Computed values

Pd6Au2Sb (C2/m) / r²SCAN / energy above the convex hull 65 meV per atom / atomization energy per atom 3.96 eV atom⁻¹ / electronic DOS g(EF) 0.54 per eV per atom / bare Sommerfeld coefficient 11.52 mJ/(mol K²) / crystallographic density Dx 13.19 g/cm^3 / formation energy with SOC -0.186 eV atom⁻¹
orthorhombic CaCd₄ (Immm) / r²SCAN / energy above the convex hull 20 meV per atom / atomization energy per atom 1.52 eV atom⁻¹ / electronic DOS g(EF) 0.36 per eV per atom / bare Sommerfeld coefficient 4.25 mJ/(mol K²) / crystallographic density Dx 6.74 g/cm^3
monoclinic RhIr₂Pt₂ (C2/m) / r²SCAN / energy above the convex hull 53 meV per atom / atomization energy per atom 6.18 eV atom⁻¹ / electronic DOS g(EF) 1.14 per eV per atom / bare Sommerfeld coefficient 13.45 mJ/(mol K²) / crystallographic density Dx 20.08 g/cm^3 / formation energy with SOC 0.027 eV atom⁻¹
cubic ThRh₃ (Pm3̄m) / r²SCAN / energy above the convex hull 0.0 meV per atom / atomization energy per atom 6.30 eV atom⁻¹ / electronic DOS g(EF) 0.77 per eV per atom / bare Sommerfeld coefficient 7.28 mJ/(mol K²) / crystallographic density Dx 13 g/cm^3 / formation energy with SOC -0.744 eV atom⁻¹ [observed: formation enthalpy = -241 kJ/mol (high-temperature direct synthesis calorimetry)]
cubic Mg₆ScS₈ (Fm3̄m) / r²SCAN / energy above the convex hull 91 meV per atom / atomization energy per atom 4.15 eV atom⁻¹ / electronic DOS g(EF) 0.43 per eV per atom / bare Sommerfeld coefficient 15.3 mJ/(mol K²) / crystallographic density Dx 2.64 g/cm^3
monoclinic Sr₂Ag₃Au (Cm) / r²SCAN / energy above the convex hull 1 meV per atom / atomization energy per atom 3.03 eV atom⁻¹ / electronic DOS g(EF) 0.33 per eV per atom / bare Sommerfeld coefficient 4.62 mJ/(mol K²) / crystallographic density Dx 7.64 g/cm^3 / formation energy with SOC -0.428 eV atom⁻¹
hexagonal Zr₅SiSb₃ (P6₃/mcm) / r²SCAN / energy above the convex hull 0.0 meV per atom / atomization energy per atom 5.42 eV atom⁻¹ / electronic DOS g(EF) 0.42 per eV per atom / bare Sommerfeld coefficient 8.91 mJ/(mol K²) / crystallographic density Dx 7.47 g/cm^3 / formation energy with SOC -0.895 eV atom⁻¹
monoclinic Ce₂UNpN₆ (P2₁/c) / r²SCAN / energy above the convex hull 10 meV per atom / atomization energy per atom 6.25 eV atom⁻¹ / electronic DOS g(EF) 0.26 per eV per atom / bare Sommerfeld coefficient 6.2 mJ/(mol K²) / crystallographic density Dx 9.49 g/cm^3 / formation energy with SOC -1.645 eV atom⁻¹
tetragonal TbCo₉Si₂ (I4₁/amd) / r²SCAN / energy above the convex hull 94 meV per atom / electronic DOS g(EF) 0.72 per eV per atom / bare Sommerfeld coefficient 20.3 mJ/(mol K²) / crystallographic density Dx 8.45 g/cm^3 / net magnetisation without the 4f contribution 12.74 μB per formula unit
CuGe3As4 (Pmn21) / r²SCAN / energy above the convex hull 74 meV per atom / atomization energy per atom 3.37 eV atom⁻¹ / electronic DOS g(EF) 0.17 per eV per atom / bare Sommerfeld coefficient 3.20 mJ/(mol K²) / crystallographic density Dx 5.38 g/cm^3
orthorhombic ScFe₂In (Pmma) / r²SCAN / energy above the convex hull 78 meV per atom / atomization energy per atom 4.14 eV atom⁻¹ / electronic DOS g(EF) 0.62 per eV per atom / bare Sommerfeld coefficient 5.84 mJ/(mol K²) / crystallographic density Dx 6.58 g/cm^3
SrZn2Al3 (P6/mmm) / r²SCAN / energy above the convex hull 50 meV per atom / atomization energy per atom 2.82 eV atom⁻¹ / electronic DOS g(EF) 0.42 per eV per atom / bare Sommerfeld coefficient 5.94 mJ/(mol K²) / crystallographic density Dx 4.23 g/cm^3
rhombohedral Y₈Sn₃Te₄S (R3̄m) / r2SCAN+rVV10 / energy above the convex hull 32 meV per atom / atomization energy per atom 5.09 eV atom⁻¹ / electronic DOS g(EF) 0.27 per eV per atom / bare Sommerfeld coefficient 10.1 mJ/(mol K²) / crystallographic density Dx 5.84 g/cm^3 / formation energy with SOC -1.446 eV atom⁻¹
rhombohedral MgScSe₂ (R3̄m) / r²SCAN / energy above the convex hull 95 meV per atom / atomization energy per atom 4.26 eV atom⁻¹ / electronic DOS g(EF) 0.52 per eV per atom / bare Sommerfeld coefficient 4.92 mJ/(mol K²) / crystallographic density Dx 4.61 g/cm^3
tetragonal Zr₄FeRu₃ (P4/mmm) / r²SCAN / energy above the convex hull 28 meV per atom / atomization energy per atom 6.34 eV atom⁻¹ / electronic DOS g(EF) 0.33 per eV per atom / bare Sommerfeld coefficient 6.32 mJ/(mol K²) / crystallographic density Dx 8.81 g/cm^3
cubic AcPu₂N₄ (Fd3̄m) / r²SCAN / energy above the convex hull 1 meV per atom / atomization energy per atom 5.55 eV atom⁻¹ / electronic DOS g(EF) 0.23 per eV per atom / bare Sommerfeld coefficient 3.78 mJ/(mol K²) / crystallographic density Dx 10.34 g/cm^3 / formation energy with SOC -1.443 eV atom⁻¹